First-principles data

| Formula | Space group | Case | measured | Theory | Remark | Result |
|---|---|---|---|---|---|---|
| intermetallic PtRh | I4_1/amd, No. 141 | - | - | r2SCAN meta-GGA | - | DOS within ~0.2 eV of E_F 1.633 states/eV per atom; mean Fermi velocity ⟨v_F⟩ 3.851 10⁵ m/s; intraband plasma frequency ω_p (isotropic average) 8.010 eV; ħω_p,ab 8.425 eV; c-axis Drude plasma frequency 7.110 eV; ⟨ρλ⟩ (orientational average) 4.006 10⁻¹⁶ Ω m² |
| rocksalt zirconium nitride | - | +2.4% (001) biaxial strain | ZrN (Fm-3m): plasma energy = 7.35 eV (film, 295 K, Drude-Lorentz fit to published optical spectra), plasma energy = 8.08 eV (film, Drude-Lorentz fit to a published dielectric function) | DFT (PBE) | - | DOS within ~0.2 eV of E_F 0.348 states/eV per atom; mean Fermi velocity ⟨v_F⟩ 9.679 10⁵ m/s; intraband plasma frequency ω_p (isotropic average) 8.426 eV; ħω_p,ab 8.301 eV; c-axis Drude plasma frequency 8.671 eV; ⟨ρλ⟩ (orientational average) 6.963 10⁻¹⁶ Ω m² |
| CaZn2Sb2 | P-3m1 | at 6 GPa | - | DFT (PBE) | - | DOS within ~0.2 eV of E_F 0.039 states/eV per atom |
| AgNiSn2 | P-3m1 | - | - | r2SCAN meta-GGA | - | DOS within ~0.2 eV of E_F 0.392 states/eV per atom; mean Fermi velocity ⟨v_F⟩ 8.198 10⁵ m/s; G_VRH 37.15 GPa; E_Hill 97.80 GPa; C11 134.0 GPa; C12 69.77 GPa |
| intermetallic ScHfCo4 | F-43m, No. 216 | - | - | SCAN | - | DOS within ~0.2 eV of E_F 1.028 states/eV per atom |
| rocksalt scandium antimonide | - | - | - | DFT (PBEsol) | - | DOS within ~0.2 eV of E_F 0.185 states/eV per atom; mean Fermi velocity ⟨v_F⟩ 6.923 10⁵ m/s; G_VRH 38.21 GPa; E_Hill 97.41 GPa; C11 169.6 GPa; C12 23.30 GPa |
| molybdenum phosphide (MoP) | P-6m2, No. 187 | P = 4 GPa | - | DFT (PBE) | - | DOS within ~0.2 eV of E_F 0.389 states/eV per atom; mean Fermi velocity ⟨v_F⟩ 6.220 10⁵ m/s; intraband plasma frequency ω_p (isotropic average) 5.494 eV; ħω_p,ab 5.186 eV; c-axis Drude plasma frequency 6.063 eV; ⟨ρλ⟩ (orientational average) 11.13 10⁻¹⁶ Ω m² |
| lanthanum rhodium silicide LaRhSi3 | I4mm, No. 107 | - | - | DFT (PBE) | - | DOS within ~0.2 eV of E_F 0.361 states/eV per atom |
| B1 niobium carbide | - | - | - | DFT (PBEsol) | - | DOS within ~0.2 eV of E_F 0.359 states/eV per atom; mean Fermi velocity ⟨v_F⟩ 8.233 10⁵ m/s; intraband plasma frequency ω_p (isotropic average) 7.581 eV; ⟨ρλ⟩ (orientational average) 7.062 10⁻¹⁶ Ω m² |
| fluorite-type PtGa2 | Fm-3m | -3% biaxial strain in the (110) plane | - | DFT-LDA | - | DOS within ~0.2 eV of E_F 0.384 states/eV per atom; mean Fermi velocity ⟨v_F⟩ 10.29 10⁵ m/s |
| zinc selenide (ZnSe) | Fm-3m, No. 225 | - | - | DFT-LDA | doubtful | DOS within ~0.2 eV of E_F 0.237 states/eV per atom |
| tungsten niobium telluride WNbTe4 | - | sheet, biaxial strain ε_∥ = +2% | - | DFT-LDA | - | DOS within ~0.2 eV of E_F 0.534 states/eV per atom |
| L12 scandium trialuminide | - | - | - | optB88-vdW | - | DOS within ~0.2 eV of E_F 0.332 states/eV per atom; mean Fermi velocity ⟨v_F⟩ 7.076 10⁵ m/s |
| alpha-tin | - | (110) in-plane biaxial strain of +2.25%, no out-of-plane cell relaxation | - | MS2 | - | DOS within ~0.2 eV of E_F 0.066 states/eV per atom |
| tetragonal zirconium dihydride | - | - | - | r2SCAN meta-GGA | - | DOS within ~0.2 eV of E_F 0.196 states/eV per atom; mean Fermi velocity ⟨v_F⟩ 4.567 10⁵ m/s; intraband plasma frequency ω_p (isotropic average) 3.753 eV; ħω_p,ab 3.719 eV; c-axis Drude plasma frequency 3.820 eV; ⟨ρλ⟩ (orientational average) 19.42 10⁻¹⁶ Ω m² |
| intermetallic CoAuAl2 | Fm-3m, No. 225 | - | - | DFT (PBEsol) | - | DOS within ~0.2 eV of E_F 0.603 states/eV per atom; mean Fermi velocity ⟨v_F⟩ 5.131 10⁵ m/s; G_VRH 31.58 GPa; E_Hill 89.06 GPa; C11 173.0 GPa; C12 161.1 GPa |
| intermetallic NbV | Pm-3m, No. 221 | - | - | r2SCAN meta-GGA | - | DOS within ~0.2 eV of E_F 1.780 states/eV per atom; mean Fermi velocity ⟨v_F⟩ 4.092 10⁵ m/s; intraband plasma frequency ω_p (isotropic average) 8.315 eV; ⟨ρλ⟩ (orientational average) 3.732 10⁻¹⁶ Ω m² |
| bcc lithium | - | - | shear modulus = 4.24 GPa (bcc, 298 K), Young's modulus = 11.7 GPa (bcc), C11 = 13.4 GPa (single crystal), C12 = 11.3 GPa (single crystal) | DFT (PBEsol) | - | DOS within ~0.2 eV of E_F 0.482 states/eV per atom; mean Fermi velocity ⟨v_F⟩ 8.330 10⁵ m/s; G_VRH 4.18 GPa; E_Hill 11.36 GPa; C11 14.49 GPa; C12 13.05 GPa |
| AlCu | Pmma | - | - | r2SCAN meta-GGA | - | DOS within ~0.2 eV of E_F 0.184 states/eV per atom; intraband plasma frequency ω_p (isotropic average) 5.761 eV; ⟨ρλ⟩ (orientational average) 15.62 10⁻¹⁶ Ω m² |
| titanium diselenide (TiSe2) | - | sheet, 180°-twisted bilayer with Se directly above non-interfacial Se | - | r²SCAN+D3(BJ) | - | DOS within ~0.2 eV of E_F 0.260 states/eV per atom; bilayer E_bind per unit area 0.373 J m⁻² |
| D022 TaAl3 | I4/mmm | -1.2% biaxial strain in the (110) plane | - | DFT (PBE) | - | DOS within ~0.2 eV of E_F 0.150 states/eV per atom; mean Fermi velocity ⟨v_F⟩ 3.470 10⁵ m/s |
| InB3P4 | P-4m2, No. 115 | - | - | DFT (PBEsol) | - | DOS within ~0.2 eV of E_F 0.096 states/eV per atom; G_VRH 82.23 GPa; E_Hill 203.7 GPa; C11 233.9 GPa; C12 66.93 GPa; C13 78.40 GPa |
| intermetallic TaMo3 | Cmmm, No. 65 | - | - | DFT-LDA | - | DOS within ~0.2 eV of E_F 0.473 states/eV per atom; mean Fermi velocity ⟨v_F⟩ 7.304 10⁵ m/s |
| anti-CdI2-type tantalum hemicarbide | - | -3.6% (0001) biaxial strain | - | WC | - | DOS within ~0.2 eV of E_F 0.217 states/eV per atom |